Calculated properties

Formula, Symmetry, System, Method, Remark, Result, experimental value
MnFe6In4AlO18, Pnnm, -, r2SCAN+U+rVV10, -, rigidity modulus 74 GPa; elastic modulus 197 GPa, -
α-quartz silica, P3221, -, r²SCAN, -, refractive index for light polarized perpendicular to the c axis 1.540; index of refraction for c-polarized light 1.549, "refractive index 1.55 (quartz, single crystal, in the basal plane, visible), refractive index 1.5589 (quartz, single crystal, at 486.1 nm, along c, 298 K, relative to air)"
Cu2Ag5Au4, P2/m, -, r²SCAN, -, N_3d(EF) of Cu in states/(eV·Cu atom) 0.087; N_4d(EF) of Ag in states/(eV·Ag atom) 0.037; N_5d(EF) of Au in states/(eV·Au atom) 0.077, -
Ta(110) on top of Ti-terminated Ti2AlN(0001), -, -, r2SCAN+rVV10, -, "separation work 5.11 J/m^2; effective work of adhesion min(W_sep, 2γ_metal) 5.11 J/m^2; wetting angle θ 38 deg; equilibrium interfacial distance d0 2.44 Å", -
La2Rh3GaSi4, P-4m2, -, r²SCAN, -, gallium 4s occupation number per atom 1.0; normalized first moment of the occupied Ga 4s projected density of states about EF -7.52 eV; gallium 4p occupation number per atom 2.2; normalized first moment of the occupied Ga 4p projected density of states about EF -4.27 eV; silicon 3p occupation number per atom 2.7; normalized first moment of the occupied Si 3p projected density of states about EF -3.40 eV, -
Pt6SnSb, P4/mmm, -, r²SCAN, -, B0 213 GPa, -
a-Te84As8Se8, -, -, r2SCAN+rVV10, a learned potential made the glass; this method failed its lab check; its conductivities tend to be low, harmonic Allen-Feldman heat conductivity at 300 K 0.145 W/(m K); α(300 K) 0.127 mm²/s, -
GaCrIrO6, P42nm, -, r2SCAN+U, -, VB1–VB2 splitting in the spin channel of the VBM 0.07 eV, -
Ba3Sn2O7, I4/mmm, "O vacancy, site 2b at 0 0 0.5", DD-RSH-CAM, further charges may be stable, charge-state transition level (2+/+) referenced to the VBM 3.53 eV; charge-state transition level (2+/+) under the CBM 1.31 eV; charge-state transition level (+/0) referenced to the VBM 3.63 eV; charge-state transition level (+/0) under the CBM 1.21 eV, -
Y2MnPt9, P4/mmm, -, r²SCAN, -, plasma frequency 4.31 eV; Fermi-surface rms average of vF 3.87 ×10⁵ m/s; product of resistivity and mean free path 11.9 ×10⁻¹⁶ Ω m²; smallest intraband plasma frequency 3.49 eV; ħω_p (max) 4.67 eV; ρ × λ (best axis) 10.2 ×10⁻¹⁶ Ω m², -
Pt3Se2, R32, -, r²SCAN, -, ε2^inter(3 eV) 9.9; ε2^inter(5 eV) 6.8, -
α-manganese molybdate, -, -, r2SCANh, -, theoretical direct gap Eg^dir 3.10 eV; calculated density 4.19 g/cm³; signed distance to the hull of all other phases (positive above) 11 meV/atom, "density 4.05 g/cm³ (monoclinic, 298 K)"
trigonal lithium niobate, -, lithium self-interstitial, DD-RSH-CAM, further charges may be stable, charge-state transition level (+/0) referenced to the VBM 5.04 eV; charge-state transition level (+/0) under the CBM 1.17 eV, -
Ga2Te5, Cmc21, -, r2SCAN+rVV10, -, gallium 4s occupation number per atom 1.2; centre of gravity of the occupied Ga 4s states with respect to the top of the valence band -6.82 eV; gallium 4p occupation number per atom 1.8; tellurium 5s occupation number per atom 1.8; centre of gravity of the occupied Te 5s states with respect to the top of the valence band -10.87 eV; tellurium 5p occupation number per atom 4.1, -
Sr2AgGa4Ge3, P-4m2, -, r²SCAN, -, Bader partial charge averaged over Sr sites 1.41 e; Bader partial charge averaged over Ag sites -0.61 e; Bader partial charge averaged over Ga sites -0.03 e; Bader partial charge averaged over Ge sites -0.69 e, -
VRu2Zn, P4/mmm, -, r²SCAN, -, formation energy from the elements -0.30 eV atom⁻¹, -
LiTa2S6, P-31m, (20-21) facet, r2SCAN+D4, -, surface energy γ 0.17 J/m^2, -
K5SbO5, C2, -, r²SCAN, -, energy above the hull (EAH) 57 meV/atom; cohesive energy (E_coh) 3.48 eV atom⁻¹; calculated density 3.15 g/cm³; SOC-corrected formation energy -1.569 eV atom⁻¹, -
Ti7FeN2, Fm-3m, -, LDA (VWN), not the ground state, magnetization M 0.18 μB per atom, -
Mg5ZrAg4, P4/mmm, -, r²SCAN, -, N_4d(EF) of Zr in states/(eV·Zr atom) 1.23; N_4d(EF) of Ag in states/(eV·Ag atom) 0.025, -
Ce4FeO10, P2/c, -, HSE06, -, theoretical band gap 2.12 eV, -
HfGe15Te8Se8, P1, -, r²SCAN, -, rigidity modulus 15 GPa; elastic modulus 37 GPa, -
CaY2ZrO6, R3, -, B1WC, -, theoretical band gap 6.07 eV, -
diaspore (aluminium oxyhydroxide), Pnma, -, HSE06+D3, -, B0 168 GPa, bulk modulus 145.3 GPa (ultrasonics by Haussühl)
AcCrPuO6, P-31c, -, r2SCAN+U, -, energy above the hull (EAH) 179 meV/atom; calculated density 7.69 g/cm³, -
HgPb3Se3Te, R3m, -, PET-OMAD-S (machine-learned potential), -, wavenumber of the lowest-lying optical phonon at the Brillouin zone centre (negative if imaginary) 30.51 cm-1, -
Ba3Ca2Si2N6, C2/c, "nitrogen vacancy, 8f site at (0.06, 0.45, 0.37), most favorable growth conditions for the defect", r2SCAN with HSE06 band edges, -, formation energy E_f of the defect with charge +3 for a Fermi level at the top of the valence band -1.97 eV; formation energy E_f of the defect with charge +2 for a Fermi level at the top of the valence band -1.57 eV; formation energy E_f of the defect with charge +1 for a Fermi level at the top of the valence band -0.66 eV; formation energy E_f of the defect with charge 0 for a Fermi level at the top of the valence band 1.69 eV; formation energy E_f of the defect with charge -1 for a Fermi level at the top of the valence band 4.49 eV, -
Mn5Al8, I-43m, -, r²SCAN, -, elastic constant C11 207 GPa; elastic constant C12 53.7 GPa; elastic constant C44 68.8 GPa, -
PbTeF6, P21/c, -, r²SCAN, -, volume 15.3 Å3/atom, -
C17H13Cl2NO4, P-1, -, r2SCAN+rVV10, -, DOS effective mass md* of the conduction band 9.1 m_0; CB effective density of states at 300 K 6.8e+20 cm^-3; energy separation between the two lowest conduction bands 0.01 eV; effective hole mass 16 m_0; hole density-of-states effective mass 11 m_0; effective density of states for holes at T = 300 K 9.2e+20 cm^-3, -
scheelite-type LuVO4, I41/a, at 600 K, r²SCAN, -, Λ_median of heat-carrying phonons 14 nm; v_median of heat-carrying phonons 2.9 km/s; median phonon lifetime (heat-carrying modes) 3.6 ps, -
C5H9ClN6O2, P21, -, r2SCAN+rVV10, -, formation energy from the elements -0.15 eV atom⁻¹, -